Crystal  Symmetry  Case  Functional  Remark  Result  experiment
tetragonal BaNiSn3  No. 107  -  r2SCAN  -  rms displacement along one axis at 298 K (Ba) 0.098 Å; rms displacement along one axis at 298 K (Ni) 0.093 Å; rms displacement along one axis at 298 K (Sn) 0.094 Å  -
BaMg5Ga3  Cmcm  -  r2SCAN  -  width of hyperbolic range 0.00 eV; mean interband ε2 from 800 to 2500 nm 39  -
PbTiO3  Cc  -  r²SCAN shifted to the HSE06 gap  -  onset of direct absorption at 1 per μm 3.69 eV; calculated onset above band gap 0.08 eV; onset of direct absorption at 10 per μm 3.98 eV; direct absorption at 589 nm 0.00 per μm; efficiency of an ideal solar cell 0.5 μm thick by direct absorption 0.6 %  -
2H-WSe2  -  Ta_W-Va_Se complex  r2SCAN  -  binding energy (positive if they attract) (Ta_W(-1) + v_Se(0) → Ta_W–v_Se(-1)) 0.07 eV  -
stibioclaudetite (SbAsO3)  No. 14  Ge_Sb center  r²SCAN+rVV10, against HSE06's band edges  -  defect's donor level, below the conduction-band bottom 3.78 eV; defect's acceptor level, above the valence-band top 1.77 eV; defect's deepest level, from the nearer band edge 1.77 eV  -
cubic Ca4Mg3Cd  No. 229  -  r²SCAN+SOC  -  volume 30 Å³/atom  -
cubic HfWCr4  No. 216  Cu_Cr center, sublattice concentration 1/16  rMS-RPBEl  doubtful: it includes the strain energy of another functional's geometry  substitution energy 0.5 eV  -
rhombohedral Sr3NiPd8  No. 160  -  r2SCAN  the magnetic order is undecided  largest atomic moment 1.00 μB; magnetisation 0.08 T; size of the spin polarisation at Fermi level 41 %; lead of parallel spins over the best other order -1 meV per magnetic atom  -
monoclinic Ti2Rh2SbAs  No. 6  Va_As center, Wyck. 1b, frac. coords. 0.62 0.5 0.37  HSE06  further charges may be stable  transition level above valence band (+1/0) 0.56 eV; transition level below conduction band (+1/0) 0.94 eV; transition level above valence band (0/-1) 0.63 eV; transition level below conduction band (0/-1) 0.87 eV; transition level above valence band (-1/-2) 0.89 eV; transition level below conduction band (-1/-2) 0.61 eV  -
tetragonal Fe7Ni  No. 139  -  r2SCAN  -  bulk modulus 189 GPa  -
triclinic C16H14F3NO3  No. 2  -  r²SCAN+rVV10  -  hole mass (at 3° from [110]) 27 m_e; hole mass (at 22° from a) 35 m_e  -
orthorhombic Ag2HgSnSe4  No. 31  -  r²SCAN+rVV10  -  volume 28 Å³/atom  volume 27.13 Å³/atom (diffraction)